Computed values

* Cs2KIrBr6 (Fm-3m): r2SCAN electron effective mass 0.66 m0
* V<sub>12</sub>Ge<sub>3</sub>As (Pmmm): r2SCAN reflectivity at 450 nm 59 %, reflectivity at 550 nm 60 %, reflectivity at 633 nm 61 %, reflectivity at 650 nm 60 %
* LaYZn2As2O2 (P4mm): r²SCAN with spin–orbit coupling (remark: The undoped crystal's own electrons and holes change the coefficient by 10 μV/K or more up to 10¹⁸ per cm³ at 900 K, and the second set's often at heavier doping and lower temperature too. Those values hang on the gap, and on giving electrons and holes the same relaxation time. r2SCAN usually makes a gap too narrow. HSE06 gives these bands a gap of 1.49 eV) intrinsic electron or hole concentration at 600 K 1.2e+15 cm^-3, intrinsic electron or hole concentration at 900 K 8.3e+16 cm^-3
* SrCdO2 (R-3m): r2SCAN E<sub>form</sub> -2.1 eV per atom
* Ca2Ir3CuSn4 (P-4m2): r2SCAN iridium 5d occupation number per atom 8.3, occupied Ir 5d band centre relative to E<sub>F</sub> -2.57 eV, copper 3d occupation number per atom 9.8, occupied Cu 3d band centre relative to E<sub>F</sub> -3.27 eV, tin 5s occupation number per atom 1.5, occupied Sn 5s band centre relative to E<sub>F</sub> -8.03 eV
* FeHfF<sub>6</sub> (P-1): r²SCAN+U effective electron mass at 2° to the a direction 11 m0, electron effective mass m<sub>e</sub>* at 18° from the (001) normal 33 m0
* a-Hf<sub>19.6</sub>Al<sub>14.3</sub>Zr<sub>1.8</sub>O<sub>64.3</sub>: r²SCAN+rVV10 (remark: a learned potential made the glass) density (d) 7.182 g/cm^3, Young's modulus 146.480 GPa, ⟨CN_cation⟩ 5.697, average bond length d<sub>avg</sub> 2.014 Å, formation energy -3.522 eV per atom
* rhombohedral GeSe (R3m): LDA atomic volume 21 Å3/atom; vs observed: GeSe (Pnma): volume = 22.57 Å³/atom (diffraction)
* Y<sub>2</sub>PtAl<sub>3</sub> (P6<sub>3</sub>/mmc): r2SCAN ρλ along the worst axis 21.6 ×10⁻¹⁶ Ω m²
* TiRuO<sub>4</sub> (Cmmm): HSE06 calculated E<sub>g</sub> 1.4 eV
* Hf<sub>5</sub>Pt<sub>3</sub> (P-4m2): PET-MAD-S 1.6 (machine-learned potential) lowest optical phonon frequency at Γ (imaginary shown as negative) 49.39 1/cm
* Cu<sub>4</sub>O(AsO<sub>4</sub>)<sub>2</sub> (Pnma): r2SCAN ΔE to next VB (same spin) 0.00 eV
* Li3Ag2AuGa4Al2O12 (C2/m): an optimally tuned hybrid (PBE-based) tuned short-range Fock exchange fraction α 32.6 %, spread Ω of the Wannier function used in the optimal tuning 0.93 Å²
* Ba2LaMnSe5 (Cmc21), at 300 K: r²SCAN+rVV10 median MFP of heat-carrying phonons 15 nm, median v<sub>g</sub> of heat-carrying phonons 1.5 km s⁻¹, median τ of heat-carrying phonons 8.4 ps
* amorphous germanium-tellurium-sulfur (41 at.% Ge, 33 at.% Te and 26 at.% S): r²SCAN with HSE06's shift (remark: a learned potential made the glass) n (λ = 1550 nm) 3.530
* Sn<sub>5</sub>BiSb<sub>4</sub> (Fmmm), substitutional arsenic impurity at the tin site (As<sub>Sn</sub>) (next to 1 Bi and 5 Sb), 1 in 15: r2SCAN density of states within about 0.4 eV of the Fermi energy 0.457 states/eV per atom
* InW/a-HfSiO<sub>4</sub>: r2SCAN (remark: a learned potential made the glass) electrode work function (WF) after interface cleavage 4.23 eV, work of separation W<sub>sep</sub> without relaxation 0.316 J m-2
* D022 TaPd<sub>3</sub> (I4/mmm): r²SCANh net magnetic moment μ 0.0 μ_B/atom
* Pd<sub>7</sub>AgAu<sub>4</sub> (P-1): r2SCAN Pd 4d projected DOS at the Fermi level (states/eV per Pd atom) 1.20, Ag 4d projected DOS at the Fermi level (states/eV per Ag atom) 0.11, Au 5d projected DOS at the Fermi level (states/eV per Au atom) 0.25
* TiZr<sub>3</sub>S<sub>5</sub>Se<sub>3</sub> (P3m1): rVV10 VRH shear modulus G 19.10 GPa, E<sub>Hill</sub> 48.85 GPa, elastic constant C<sub>11</sub> 115.4 GPa, elastic constant C<sub>12</sub> 26.50 GPa, elastic constant C<sub>13</sub> 12.47 GPa, elastic constant C<sub>33</sub> 41.57 GPa
* Sr<sub>2</sub>MgAg<sub>3</sub>Bi<sub>4</sub> (P-4m2): r²SCAN+rVV10 Sr 4d projected DOS at the Fermi level (states/eV per Sr atom) 0.11, Ag 4d projected DOS at the Fermi level (states/eV per Ag atom) 0.025, Bi 6s projected DOS at the Fermi level (states/eV per Bi atom) 0.024, Bi 6p projected DOS at the Fermi level (states/eV per Bi atom) 0.19
* gold (100) (Fm-3m) with a Ti<sub>5</sub>Al<sub>2</sub>C<sub>3</sub> (0001) (R-3m) overlayer, coincidence cell 2: r²SCAN+rVV10 work of separation (WoS) 4.34 J m-2, shortest film–substrate distance 2.66 Å, Φ(Ti<sub>5</sub>Al<sub>2</sub>C<sub>3</sub>) − Φ(Au) -0.330 eV
* PdAuSn<sub>6</sub> (C2/m): r2SCAN ρλ along the worst axis 26.9 ×10⁻¹⁶ Ω m²
* KCrUO<sub>6</sub>(NO<sub>3</sub>) (P2<sub>1</sub>/c): r²SCAN with spin–orbit coupling spin-orbit-induced spin splitting in the valence band 0.00 meV, valence-band spin-splitting coefficient α 0.00 eV Å, conduction band spin-splitting energy 0.00 meV, conduction-band spin-splitting coefficient α 0.00 eV Å
* Sc<sub>2</sub>(SO<sub>4</sub>)<sub>3</sub> (R-3c): r2SCAN atomic volume 15 Å3/atom; vs observed: volume = 14.46 Å³/atom (diffraction)
* HP2-SiS<sub>2</sub> (P2<sub>1</sub>/c), substitutional aluminum impurity at the silicon site (Al<sub>Si</sub>), site 4e at 0.37 0.13 0.0: HSE06 (remark: further charges may be stable) (0/−) charge transition level above the VBM 0.65 eV, (0/−) charge transition level below the CBM 3.21 eV
* MnTa<sub>2</sub>S<sub>6</sub> (C2/m), at 600 K: r²SCAN+rVV10 median v<sub>g</sub> of heat-carrying phonons along the κ<sub>max</sub> direction 2.7 km s⁻¹, median lifetime of heat-carrying phonons along the direction of highest thermal conductivity 12 ps
* CuZn<sub>5</sub>Ga (C2/c): r2SCAN Cu 3d projected DOS at the Fermi level (states/eV per Cu atom) 0.051, Zn 3d projected DOS at the Fermi level (states/eV per Zn atom) 0.006, Ga 4s projected DOS at the Fermi level (states/eV per Ga atom) 0.063, Ga 4p projected DOS at the Fermi level (states/eV per Ga atom) 0.30
* LaZn<sub>2</sub>PN<sub>4</sub> (I-42m): r2SCAN mean Bader atomic volume of lanthanum 17.7 Å³, mean Bader atomic volume of zinc 10.6 Å³, mean Bader atomic volume of phosphorus 3.6 Å³, mean Bader atomic volume of nitrogen 13.3 Å³
* Pt<sub>4</sub>GaAl<sub>3</sub> (R3): r2SCAN Re ε<sub>r</sub> at 633 nm wavelength 3.3, absorptive part ε<sub>2</sub> of the complex permittivity for 633 nm light 18
* In<sub>3</sub>GaP<sub>2</sub>Sb<sub>2</sub> (R3m), +1.2% biaxial strain in the (0001) plane: r2SCAN atomic volume 29 Å3/atom
* Fe2NiPd (P4/mmm), (001) surface, ending in NiPd over 2 Fe: r2SCAN work function Φ 4.5 eV